DFT results

r2SCAN+U run on Cs2SrNiF6 in Fm-3m, #225 finished: volume = 17.6 Å³ per atom
r2SCAN+rVV10 run on Na2GaAlTe4 in I-4, #82 finished: volume = 32.9 Å³ per atom
PET-OMAD-S (machine-learned potential) run on Hf4RhIn in P4/mmm, #123, (001) in-plane biaxial strain of -2.4% finished: volume = 19.9 Å³ per atom
r2SCAN+U run on Cs2KPu3O12 in R-3m, #166 finished: volume = 18.5 Å³ per atom
r2SCAN+rVV10 run on Rb4Te2S5 in Cm finished: volume = 33.9 Å³ per atom
PBEsol run on Mg6RhPt5 in Cmmm, #65 finished: volume = 15.2 Å³ per atom
r2SCAN run on Sc6MgNi2 in Immm, #71 finished: volume = 20.7 Å³ per atom
r2SCAN+rVV10 run on Th3P4 in I-43d, #220 finished: volume = 23.1 Å³ per atom; vs lab value: volume = 22.72 Å³/atom (diffraction)